Task: estimate the a learned potential, quasi-harmonic to first order, at constant pressure, on a structure that the potential relaxed and DFT didn't result for Ir2 Mg1 Zn1 (Fm-3m).
Answer: heat capacity at constant pressure at 300 K by a learned potential 94.0 J/(mol K)

Task: estimate the a learned potential, quasi-harmonic to first order, at constant pressure, on a structure that the potential relaxed and DFT didn't result for Mg1 Pd3 (Pm-3m).
Answer: heat capacity at constant pressure at 300 K by a learned potential 96.4 J/(mol K)

Q: What does a learned potential, quasi-harmonic to first order, at constant pressure, on a structure that the potential relaxed and DFT didn't give for LuNiAs (P-62m)?
A: The heat capacity at constant pressure at 300 K by a learned potential is 73.5 J/(mol K).

Task: estimate the a learned potential, quasi-harmonic to first order, at constant pressure, on a structure that the potential relaxed and DFT didn't result for AlTaO4 (C2/m).
Answer: heat capacity at constant pressure at 300 K by a learned potential 104.4 J/(mol K)
In the lab, it shows a heat capacity of 97.08 J/(mol K) (polycrystal, 273 K, DSC).